First-principles data

[DFT-LDA] Cd2Ta3O8 in C2/m: average volume per atom = 12.8 Å^3/atom
[HSE12] Hf2ZrN2 in R-3m: average volume per atom = 14.0 Å^3/atom
[r2SCAN meta-GGA] Hf2TiNi9 in P4/mmm: average volume per atom = 12.2 Å^3/atom
[optB86b-vdW] In2GaAsSb2 in I-4m2: average volume per atom = 31.2 Å^3/atom
[WC] CsLiZnO2 in I-4m2: average volume per atom = 15.0 Å^3/atom
[r2SCAN+rVV10] Ag4WTe4 in P-1: average volume per atom = 24.7 Å^3/atom
[DFT (PBEsol)] Au8In in I4/mmm, uniaxially strained by -0.75% along [110]: average volume per atom = 17.4 Å^3/atom
[PET-OMAD-S+D3(BJ) (machine-learned potential)] AlGaN2 in P3m1: average volume per atom = 10.7 Å^3/atom
[r2SCAN meta-GGA] Au7Ga2 in P-62m: average volume per atom = 17.2 Å^3/atom; vs experiment: volume = 16.75 Å³/atom (diffraction)
[DFT (PBEsol)] Mg2NiPd in Fm-3m: average volume per atom = 14.7 Å^3/atom
[SG4] Be3Zn2SeTe4 in R3m, uniaxially strained by -0.75% along [11-20]: average volume per atom = 23.0 Å^3/atom
[r2SCAN meta-GGA] HfPd6Ga in P4/mmm: average volume per atom = 15.3 Å^3/atom